With r2SCAN+rVV10, we obtain for AlAs(110) with a Ni3C(10-14) overlayer a minimum distance across the interface d_min of 2.28 angstrom and an interfacial dipole shift of -0.30 eV. Calculations on sodium monoxide (Fm-3m, No. 225) with r2SCAN+D4 yield a mean atomic volume of 13.8 Å3/atom. In experiments on it, the volume is 14.25 Å³/atom (diffraction). Calculations on Mn2N (P-31m) with DFT (r2SCAN) (remark: metallic, and in good metals electrons carry most of the heat) yield a Pugh's ductility index (B/G) of 1.26, a longitudinal elastic wave velocity (vl) of 5.96 km/s, a shear wave velocity of 3.70 km/s, an average sound velocity of 4.08 km/s, a Debye characteristic temperature of 545 K and a glass limit of κ_lat of 1.5 W/mK. Calculations on C18H12B2O4 (P21212, No. 18) with r2SCAN+rVV10 yield an average partial charge on carbon by Bader partitioning of 0.01 e, an average partial charge on hydrogen by Bader partitioning of 0.06 e, an average partial charge on boron by Bader partitioning of 2.25 e and an average partial charge on oxygen by Bader partitioning of -1.37 e. With DFT-PBEsol, we obtain for Ni5Ga2Sb (I4/mmm) (remark: doubtful: the average over energy may be far from the value at the Fermi level itself, and can even change the other way) a D(E) averaged from about 0.2 eV below to about 0.2 eV above EF of 0.534 states/eV per atom. With hybrid DFT (HSE06), we obtain for Ge3Te2Se (P3m1, No. 156) a calculated direct gap Eg^dir of 0.92 eV and a calculated band gap including spin-orbit coupling of 0.58 eV. With DFT (r2SCAN), we obtain for HgCd3Se2Te2 (R3m, No. 160) (ε_biax = -2% in the (10-10) plane) a mean atomic volume of 31.5 Å3/atom. With DFT (r2SCAN), we obtain for CuInS2 (R3m) an electron mass m* in the basal (ab) plane of 0.10 m₀ and an electron effective mass me* along the c direction of 0.17 m₀. Experiment gives CuInS2 (I-42d) an electron mass of 0.16 m_e. With DFT (r2SCAN), we obtain for ScRh2Sn (I4/mmm, No. 139) an elastic stiffness C11 of 259 GPa, an elastic stiffness C12 of 119 GPa, an elastic stiffness C13 of 140 GPa, an elastic stiffness C33 of 235 GPa, an elastic stiffness C44 of 91.4 GPa and an elastic stiffness C66 of 116 GPa. With DFT (r2SCAN), we obtain for Zn2SnSiAs4 (I-42m, No. 121) a root-mean-square displacement of Zn along one axis at 298 K of 0.105 angstrom, a root-mean-square displacement of Sn along one axis at 298 K of 0.092 angstrom, a root-mean-square displacement of Si along one axis at 298 K of 0.086 angstrom and a root-mean-square displacement of As along one axis at 298 K of 0.089 angstrom. With hybrid DFT (HSE06), we obtain for berlinite (aluminium orthophosphate) (P3121, No. 152) a calculated direct gap Eg^dir of 7.82 eV. Calculations on Y2Rh5ZnGa2 (P4/mbm, No. 127) with DFT (r2SCAN) yield an yttrium 4d occupation number per atom of 2.0, an Y 4d-band center vs. EF (occupied states) of -2.73 eV, a rhodium 4d occupation number per atom of 8.5, a Rh 4d-band center vs. EF (occupied states) of -2.27 eV, a zinc 3d occupation number per atom of 10 and a Zn 3d-band center vs. EF (occupied states) of -6.78 eV.